Simulation summary

Crystal, Symmetry, Case, Method, Remark, Result, lab value
La₃SbS₂, Immm, -, r2SCAN+rVV10, -, NN La–S separation 2.95 Å; NN La–Sb separation 3.07 Å, -
FePd₇Be₈, Pm3̄m, -, HSE06, -, HSE06 bulk modulus 188 GPa; shear modulus calculated with the HSE06 hybrid functional 102 GPa; Young's modulus E from the HSE06 hybrid functional 259 GPa, -
CaNiAl₉, P6₃/mmc, -, r2SCAN, -, average frequency weighted by the Ca partial VDOS 115 cm⁻¹; average frequency weighted by the Ni partial VDOS 203 cm⁻¹; average frequency weighted by the Al partial VDOS 242 cm⁻¹, -
ScNb₂Mn₃, P4/mmm, at a pressure of 4 GPa, r2SCAN-L, "doubtful: the cells may be in different spin or electronic states, so their differences needn't come from the stated change", net magnetic moment μ 0.68 μB per atom, -
Zr₂TaRh₃, Immm, -, r2SCAN, -, intraband plasma frequency 3.57 eV; square root of the mean-square Fermi velocity 4.65 ×10⁵ m/s; interconnect figure of merit ρλ 18.7 ×10⁻¹⁶ Ω m²; minimum plasma energy ħω_p 2.11 eV; plasma frequency along the direction where it is highest 4.65 eV; ρλ product along the best axis 11.3 ×10⁻¹⁶ Ω m², -
Zn2GaPN4, I-4, "Eu on Zn's site, site 2c at 0 0.5 0.25, in equilibrium with the phases into which the crystal would decompose", r2SCAN with HSE06 band edges, -, "defect formation energy ΔHD,q (q = +2, EF = EV) 1.61 eV; defect formation energy ΔHD,q (q = +1, EF = EV) 0.98 eV; defect formation energy ΔHD,q (q = 0, EF = EV) 2.87 eV", -
C₁₅H₁₈N₂O, P1, -, r2SCAN+rVV10, -, formation energy -0.09 eV per atom, -
Fm-3m GeTe(110) on R-3m LaSb5O12(10-14), -, -, r2SCAN+rVV10, -, W_sep 0.85 J m-2; shortest interfacial contact distance 1.79 Å; interface dipole barrier -0.14 eV, -
TiTe2, Fd-3m, -, MACE-MPA-0 (machine-learned potential), -, average volume per atom 28.2 Å³ per atom, TiTe2 (P-3m1): volume 26.76 Å³/atom (diffraction)
NiP₂S₆, C2, -, r2SCAN+rVV10, -, B/G 1.72; longitudinal sound velocity vL 4.31 km/s; vt 2.46 km/s; average sound velocity 2.74 km/s; TD 300 K; glass limit of κ_lat 0.70 W m-1 K-1, -
Ti₃Te₅, P1̄, -, r2SCAN+rVV10, -, elastic stiffness constant C11 91.4 GPa; elastic stiffness constant C12 26.4 GPa; elastic stiffness constant C13 25.3 GPa; elastic stiffness constant C22 88.4 GPa; elastic stiffness constant C23 19.8 GPa; elastic stiffness constant C33 96.9 GPa, -
RaPbF₆, R3̄, -, r2SCAN, -, basal-plane hole effective mass 5.8 m_e; effective hole mass along the crystallographic c axis 23 m_e, -
BaLu2CoO5, Pnma, -, r2SCAN+U shifted to the HSE06 gap, -, RI (long-wavelength limit) 2.04; ε∞ 4.18; real part of the complex refractive index at 589 nm 2.08; static electronic birefringence 0.032; birefringence at 589 nm 0.036; Abbe coefficient 36, -
MnCr₂Se₄, C2/m, -, r2SCAN+rVV10, -, calculated density 5.66 g/cm^3; ΔE vs. competing phases 17 meV/atom; atomisation energy per atom 3.97 eV per atom, -
Li₄Np₃S₈, R3̄m, -, r2SCAN, -, net magnetic moment μ 0.00 μB per atom, -
Zn3(HPO4)(SeO3)2·H2O, P-1, -, r2SCAN, -, me* 3.00 m_e, -
BaSiP₂, I4̄2d, -, r2SCAN+rVV10, -, NN Si–P separation 2.26 Å; NN Ba–P separation 3.22 Å, -
CdGa2PbAs4, I-42m, -, PET-OMat-S+D3(BJ) (machine-learned potential), -, lowest optical phonon frequency at Γ (imaginary shown as negative) 39.39 cm⁻¹, -
KLiWBr6, P-31c, -, r2SCAN+U+rVV10, -, magnitude of the W spin magnetic moment with spin-orbit coupling 1.36 Bohr magnetons; total spin moment M_spin with spin–orbit coupling (SOC) 1.94 μB per formula unit, -
KCr(PO₄)F, Pna2₁, -, r2SCAN+U, -, effective hole mass along the crystallographic c axis 6.7 m_e; effective mass of holes in the b direction 12 m_e; a-axis hole effective mass 26 m_e, -
rock-salt PuSe, -, "W_Pu, 1 out of 16", LDA, doubtful: it includes the strain energy of another functional's geometry, substitution energy 5.16 eV, -
CaYb2SbBr3, P4/mmm, -, r2SCAN+rVV10, -, energy above the hull (EAH) 31 meV/atom; atomisation energy per atom 3.85 eV per atom; calculated density 5.70 g/cm^3; formation energy per atom including spin-orbit coupling -1.830 eV per atom, -
Tl3TiBr6, P21/c, -, r2SCAN+U+rVV10, -, magnetic polarization J 0.036 T, -
La₃RuAl₃Ge₂, P6̄2m, -, r2SCAN, -, principal EFG component Vzz at the Ge site -11.8 ×10²¹ V/m²; germanium electric field gradient (EFG) asymmetry parameter 0.00; Ge NQCC (absolute value) 55.9 MHz; highest nuclear quadrupole resonance frequency of germanium 9.31 MHz, -